| formula | unit cell volume, lab-measured |
|---|---|
| SrC4O6N8H10 (P-1, Z = 2, 153 K, diffraction) | 565.8 Å³, or 9.76 Å³ per atom |
| Hf2Hg (I4/mmm, Z = 2) | 128.6 Å³, or 21.44 Å³ per atom |
| Gd2Hf2O7 (ordered cubic pyrochlore, Fd-3m, Z = 8, powder) | 1154 Å³, or 13.12 Å³ per atom |
| EuHg (Pm-3m, Z = 1, diffraction) | 58.41 Å³, or 29.21 Å³ per atom |
| OsSe2 (Pa-3, Z = 4, experimental value quoted from Stassen and Heyding 1968) | 210.2 Å³, or 17.52 Å³ per atom |
| AgH8C3SN2O3F3 (Pnma, Z = 4, 298 K, diffraction) | 895.1 Å³, or 10.66 Å³ per atom |
| Pr (α, hexagonal, P63/mmc, 4 atoms per cell) | 138 Å³, or 34.49 Å³ per atom |
| Bi2Se3 (R-3m, hexagonal axes, Z = 3) | 421.7 Å³, or 28.12 Å³ per atom |